First-principles data

compound & symmetry & case & method & remark & result & experimental value \\
\hline
Sc2Hg3Sb4 & P-43m & +3.6% uniaxial strain along [110], other dimensions held & revTPSS & doubtful: the gap is so narrow that the bands may be inverted & CBM effective mass 0.08 m_0 & - \\
BaCr(PO$_{4}$)$_{2}$ & C2/m & - & r2SCAN+U & - & Pugh ratio (K/G) 1.58; v$_{l}$ 5.86 km/s; transverse speed of sound 3.43 km/s; average speed of sound 3.80 km/s; Θ$_{D}$ 479 K; κ$_{ph}$,min 1.3 W/m·K & - \\
Ba$_{2}$Mg$_{6}$Ag$_{3}$ & P$\bar{6}$2m & - & r²SCAN & - & average Ba Bader charge 1.19 e; average Mg Bader charge 0.73 e; average Ag Bader charge -2.25 e & - \\
Ba$_{2}$GeO$_{4}$ & Pna2$_{1}$ & - & HSE06 & - & computed VBM–CBM gap 5.83 eV & - \\
NbMo$_{3}$S$_{7}$Se & Cm & - & GFN1-xTB (tight binding) & - & DOS within ~0.4 eV of E$_{F}$ 0.403 states/eV per atom & - \\
La$_{3}$Ru$_{4}$Ga$_{4}$ & I$\bar{4}$3m & - & r²SCAN & - & size of the Ru NMR quadrupolar coupling C$_{Q}$ 61.4 MHz; highest-frequency Ru NQR line 18.4 MHz; Ga-site V$_{zz}$ -7.69 ×10²¹ V/m²; η of the EFG at Ga 0.00; size of the Ga NMR quadrupolar coupling C$_{Q}$ 31.8 MHz; highest-frequency Ga NQR line 15.9 MHz & - \\
La$_{4}$RuPd$_{2}$ & C2/m & - & r²SCAN & - & interband imaginary permittivity ε″ at 0.5 eV 65; interband imaginary permittivity ε″ at 0.75 eV 42; interband imaginary permittivity ε″ at 1 eV 31; interband imaginary permittivity ε″ at 1.25 eV 28; interband imaginary permittivity ε″ at 1.5 eV 23; interband imaginary permittivity ε″ at 2 eV 19 & - \\
Ti2PtPd & Cmmm & - & EAM (force field) & without LO-TO splitting & ω$_{max}$(Γ) 283 1/cm & - \\
Ti$_{3}$MoMn & Cmcm & - & r²SCAN & - & Fermi-level DOS projected onto Ti 3d orbitals (per eV per Ti atom) 1.07; Fermi-level DOS projected onto Mo 4d orbitals (per eV per Mo atom) 0.46; Fermi-level DOS projected onto Mn 3d orbitals (per eV per Mn atom) 0.94 & - \\
V4LiCuC2 & P-6m2 & - & GGA-PBEsol & - & ΔE$_{f}$ -0.22 eV atom⁻¹ & - \\
ScVCl6 & C2/c & - & HSE06 & - & magnitude of the largest V magnetic moment within atomic spheres 1.75 μ_B & - \\
TaNiB & P2$_{1}$/m & - & r²SCAN & - & reflectivity for light of wavelength 450 nm 51 %; reflectivity for light of wavelength 550 nm 53 %; reflectivity for light of wavelength 633 nm 54 %; reflectivity for light of wavelength 650 nm 54 % & - \\
BiMnO3 & C2/c & - & r²SCAN & - & computed VBM–CBM gap 0.00 eV & band gap 0.9 eV (monoclinic distorted perovskite, powder, soft X-ray emission and absorption) \\
La$_{2}$Si$_{3}$ & Imm2 & - & GGA-PBEsol & - & volume per atom 24.2 Å3/atom & - \\
CeNi$_{2}$Al$_{3}$ & P6/mmm & - & optB88-vdW & - & DOS within ~0.4 eV of E$_{F}$ 1.624 states/eV per atom & - \\
Pd$_{8}$AsS$_{2}$ & C2/m & - & r²SCAN & - & As-site V$_{zz}$ 5.05 ×10²¹ V/m²; η of the EFG at As 0.12; size of the As NMR quadrupolar coupling C$_{Q}$ 38.0 MHz; highest-frequency As NQR line 19.0 MHz; S-site V$_{zz}$ -1.84 ×10²¹ V/m²; η of the EFG at S 0.93 & - \\
Mn$_{3}$Pd$_{4}$Zn & I4/mmm & - & r²SCAN & - & Pd-site V$_{zz}$ 4.82 ×10²¹ V/m²; η of the EFG at Pd 0.25; size of the Pd NMR quadrupolar coupling C$_{Q}$ 76.9 MHz; highest-frequency Pd NQR line 22.8 MHz; Zn-site V$_{zz}$ -0.75 ×10²¹ V/m²; η of the EFG at Zn 0.00 & - \\
SnGeSi$_{2}$ & I$\bar{4}$2d & - & r²SCAN & signs depend on the cell's orientation & r63 (electronic contribution) -0.36 pm/V; r41 (electronic contribution) -0.36 pm/V & - \\
bcc Cr(110)/half-Heusler NbFeSb(110) & - & - & r2SCAN+rVV10 with HSE06 band edges & this method failed a lab check: a barrier's change between two metals on one substrate & n-type barrier height 0.41 eV; p-type barrier height 0.84 eV & - \\
BiVO$_{4}$ & C2 & - & r²SCAN & - & elastic stiffness C46 -4.8 GPa & - \\
ScPdAgAl & F$\bar{4}$3m & - & r²SCAN & - & elastic stiffness C11 150 GPa; elastic stiffness C12 108 GPa; elastic stiffness C44 44.3 GPa & - \\
V2Cu & Fmmm & on the lattice of V2Pd & GGA-PBEsol & - & min. optical phonon freq. at Γ (imag. as negative) 116.5 1/cm; electron-phonon coupling constant λ 0.584; average distance an electron travels between collisions at 300 K 3.737 nm & - \\
Pt$_{5}$Zn$_{2}$Sn & Pbam & tin-119 Mössbauer spectra & r²SCAN & - & isomer shift at Sn nuclei (CaSnO$_{3}$ or SnO$_{2}$ standard) 1.24 mm/s; Sn quadrupole splitting 0.94 mm/s; Sn-site V$_{zz}$ 9.90 ×10²¹ V/m²; η of the EFG at Sn 0.98 & - \\
ScHf4N5 & C2/m & P substituting for N (site 1 of 3), 1 in 15 & HSE12s & - & DOS within ~0.4 eV of E$_{F}$ 0.232 states/eV per atom & - \\
beta-ZrSi & - & - & r²SCAN & - & frequency of the highest phonon mode 420 1/cm; phonon band centre 253 1/cm; Debye temperature Θ$_{D}$ based on the mean phonon frequency ⟨ω⟩ 486 K; largest gap in the vibrational density of states (VDOS) 65 1/cm; ZPE 47.1 meV atom⁻¹; constant-volume specific heat (Cv, 298 K) 0.365 J/g·K & - \\
Ag$_{4}$SrPbO$_{4}$ & C2 & - & GGA-PBEsol & - & hole conductivity effective mass (directional harmonic mean) 1.328 m_0; VRH shear modulus G 11.64 GPa; Hill-averaged Young's modulus 32.09 GPa; largest normal-mode wavenumber at the simulation cell's Brillouin-zone center 496.3 1/cm; ν$_{H}$ 0.379; polycrystalline longitudinal sound velocity 2.809 km/s & - \\
BaCoP$_{2}$O$_{7}$ & P$\bar{1}$ & - & r2SCAN+U & - & Ba root mean square displacement (1D RMSD) at 0 K 0.038 angstrom; Co root mean square displacement (1D RMSD) at 0 K 0.044 angstrom; P root mean square displacement (1D RMSD) at 0 K 0.042 angstrom; O root mean square displacement (1D RMSD) at 0 K 0.060 angstrom & - \\
Co$_{5}$Al$_{2}$SiB$_{2}$ & P4/mbm & - & r²SCAN & - & electronic density of states at the Fermi level N(E$_{F}$) 0.31 per eV per atom & - \\
Y$_{5}$Sc$_{4}$Ga$_{4}$ & I4/m & - & r²SCAN & - & plasma energy ħω_p 1.66 eV; root-mean-square Fermi velocity 1.96 ×10⁵ m/s; resistivity–mean free path product (ρλ) 37.3 ×10⁻¹⁶ Ω m²; lowest plasma frequency ω$_{p}$ 1.53 eV; largest principal plasma frequency 1.91 eV; ρλ along the most favorable axis 28.8 ×10⁻¹⁶ Ω m² & - \\
amorphous Hf89Al11 oxynitride with 43% N & - & - & r2SCAN+rVV10 & a learned potential made the glass & constant-volume specific heat (harmonic approximation, 500 K) 0.308 J/g·K; constant-volume specific heat (harmonic approximation, 600 K) 0.319 J/g·K & - \\
rocksalt CaTe & - & - & r²SCAN & - & volume per atom 32.6 Å3/atom & volume 31.93 Å³/atom (diffraction) \\
TcMn$_{3}$Po$_{4}$ & Pban & - & HSE06 & - & computed E$_{g}$ (direct) 1.09 eV & - \\